Calculated properties

Hf5 N6 Rb1 (P-6m2); r²SCAN; volume 13.0 Å³ per atom
Hf1 N2 Y1 (R-3m); r²SCAN; volume 12.9 Å³ per atom
cubic cobalt diselenide (Pa-3); PBE+U; volume 17.9 Å³ per atom; vs measured: volume 16.76 Å³/atom (diffraction)
La13Gd3O24 (P1); r²SCAN; volume 17.9 Å³ per atom